First-principles data

- rubidium lithium silver selenide (RbLiAg2Se2) (#12): GW (G0W0 from r2SCAN) calculated smallest direct gap 3.752 eV
- Ge5SSe2Te2 (#160): HSE06 hybrid DFT calculated smallest direct gap 0.854 eV
- lithium aluminum oxide (LiAlO2) (#122): DFT (PBEsol) calculated smallest direct gap 5.172 eV
- CaSnSe2 (R-3m): MS-B86bl calculated smallest direct gap 1.169 eV
- MgSO4 (#82): HSEsol calculated smallest direct gap 7.492 eV
- niobium molybdenum oxide (Nb2MoO8) (#1): MN12-SX calculated smallest direct gap 4.092 eV
- sodium indium bismuth iodide (NaIn2BiI6) (#146): HSE06 hybrid DFT calculated smallest direct gap 2.686 eV
- α-SnSe (#62), -1.6% uniaxial strain along [100]: DFT-LDA calculated smallest direct gap 0.819 eV; vs observed: unstrained SnSe (orthorhombic (GeS-type, Pnma)): smallest direct gap = 1.07 eV (single crystal, 20 K, photoreflectance)
- francium lutetium selenide (FrLuSe2) (#194): r2SCAN+SOC calculated smallest direct gap 2.332 eV
- β-Mg2Si, +1.5% shear strain between [001] and [110]: LAK calculated smallest direct gap 2.758 eV; vs observed: unstrained Mg2Si (Fm-3m): smallest direct gap = 2.17 eV
- beryllium zinc telluride (BeZn3Te4) (#115), -1.2% biaxial strain in the (100) plane: HSE06 hybrid DFT calculated smallest direct gap 2.613 eV
- HfZr2S2Te4 (#8), +2.4% biaxial strain in the (001) plane, other dimensions held: HSE06+D3(BJ) calculated smallest direct gap 0.725 eV
- CdCN2 (#166): DFT-LDA calculated smallest direct gap 2.313 eV
- magnesium zinc oxide (Mg3ZnO4) (#12), +1.6% biaxial strain in the (010) plane: HSE06 hybrid DFT calculated smallest direct gap 5.316 eV
- CaAg2GeS4 (100) (#23), 10.2 Å film: HSE06 hybrid DFT calculated smallest direct gap 1.803 eV
- Sr2SI2 (#164): optB88-vdW calculated smallest direct gap 3.656 eV
- anhydrite II (CaSO4): DFT-LDA calculated smallest direct gap 6.623 eV
- Hg2SeTe (110) (#122), 4.5 Å film: HSEsol calculated smallest direct gap 1.875 eV
- CTe2 (Pa-3), at 3 GPa: rSCAN calculated smallest direct gap 0.978 eV
- mercury cadmium selenide (Hg3Cd2Se5) (#160), on the lattice of Hg3Zn2Se5: HSE06 hybrid DFT calculated smallest direct gap 0.458 eV
- Cd3Hg2Se4Te (#44): TM (remark: doubtful: the gap is so narrow that the bands may be crossed or inverted) calculated smallest direct gap 0.130 eV
- Cd4Hg2SeTe5 (#8), at 3 GPa: vdW-DF3-opt1 (remark: doubtful: the gap is so narrow that the bands may be crossed or inverted) calculated smallest direct gap 0.056 eV
- B2NP (#115), -1% biaxial strain in the (001) plane: rSCAN calculated smallest direct gap 0.693 eV
- TlCu2InCl6 (R-3), at 4 GPa: SCAN0 calculated smallest direct gap 4.416 eV
- cerium titanium oxide (CeTi2O6) (#162), (10-11) facet, 13.0 Å film: HSE06 hybrid DFT calculated smallest direct gap 3.475 eV; vs observed: bulk CeTi2O6 (C2/m): band gap = 2.7 eV
- VOF3 (#39): HSE06+D3(BJ) calculated smallest direct gap 4.667 eV
- gallium aluminum oxide (GaAlO2) (#166), +2.4% uniaxial strain along [1-100], other dimensions held: HSE06 hybrid DFT (remark: doubtful) calculated smallest direct gap 0.952 eV
- rubidium magnesium rhodium hydride (RbMgRhH6) (#216): HSE06 hybrid DFT calculated smallest direct gap 4.422 eV
- silver hafnium iodide (Ag2HfI6) (#148), on the lattice of Na2HfI6: GW (G0W0 from PBEsol) calculated smallest direct gap 2.709 eV
- GeS2 (#137), +3% uniaxial strain along [001], other dimensions held: HSE06+D3 calculated smallest direct gap 2.676 eV
- beta-PbO2 (#136), -0.75% uniaxial strain along [100]: DFT (PBEsol) (remark: doubtful: the cells may differ in a second way, such as a distortion that only some of them made, so their differences needn't come from the stated change) calculated smallest direct gap 0.404 eV
- barium titanium oxide (BaTiO3) (#38), +2.25% shear strain between [001] and [010]: DFT-LDA calculated smallest direct gap 2.566 eV; vs observed: unstrained BaTiO3 (P4mm): smallest direct gap = 3.05 eV (298 K, optical absorption)